First-principles data

## monoclinic B₆As₅Sb in Cm, monoclinic, lattice fixed to that of B₆P₅Sb
hybrid DFT (HSE06) results
calculated energy gap: 1.3 eV

## tetragonal Mg₃Pd₂Au in P4/mmm, tetragonal
DFT (r2SCAN) results
Fermi-level DOS including spin-orbit effects: 0.34 per eV per atom

## tetragonal CrThN₂ in P4/mmm, tetragonal
DFT (r2SCAN) results
shear modulus: 121 GPa
Young's modulus E: 298 GPa

## trigonal PbZnSeTe in P3m1, trigonal, 2D slab, 2-layer stack
rVV10 results
cleavage energy E_cl: 0.4 J/m²

## monoclinic Bi₂InS₄I in C2/m, monoclinic
r2SCAN shifted to the HSE06 gap + SOC results
principal refractive index at 589 nm (axis inclined 25° to c): 3.53
n_b(589 nm): 3.77
589 nm refractive index along an indicatrix axis inclined at 50° to a: 4.01

## cubic sodium hydride(110) slab in Fm3̄m, cubic, terminated by a half layer of NaH over NaH, from the bulk band edges
DFT (r2SCAN) results
surface electron affinity χ: 0.2 eV

## orthorhombic chrome carbide
rev-vdW-DF2 results
length of lattice vector a: 5.457 Å
b-axis length: 2.781 Å
cell length c: 11.410 Å
measured: a = 5.54, b = 2.833, c = 11.494 Å (diffraction, on the paper's own axes)

## cubic Dy₃Ni₆Ga₂ in Im3̄m, cubic
DFT (r2SCAN) results
elastic constant C11: 168 GPa
elastic constant C12: 83.8 GPa
elastic constant C44: 70.3 GPa

## tetragonal K₂MgSiTe₂Se₂(110) slab in P4̄2₁m, tetragonal
r2SCAN+rVV10 results
remark: about 2.2 eV more on a face of like energy
surface ionisation potential from a semi-local functional: 3.42 eV
depth of the conduction band minimum below the vacuum level in semilocal DFT: 1.33 eV

## tetragonal ordered MgIn₄.₅Ga₀.₅ in P4/mmm, tetragonal
DFT (r2SCAN) results
avg. Bader vol. (Mg): 8.6 Å^3
avg. Bader vol. (In): 28.0 Å^3
avg. Bader vol. (Ga): 22.4 Å^3

## monoclinic MgFeF₄ in C2/c, monoclinic
r2SCAN+U results
total magnetic moment per atom: 0.0 μB/atom

## ZnGaSnAs3 in Imm2
HISS results
atomic volume: 24 Å³/atom